Compound  Space group  Case  Method  Volume [Å³/atom]  measured
orthorhombic NaK2IF2  #62  -  r2SCAN  23.7  -
cubic BAs  F-43m  -  PBE  13.9  volume = 13.63 Å³/atom (diffraction)
NaCl-type LaSe  -  +1.5% equibiaxial strain in (001)  PBE  29.2  unstrained LaSe (Fm-3m): volume = 27.65 Å³/atom (diffraction)
hexagonal LuLiC  #189  -  r2SCAN  12.5  -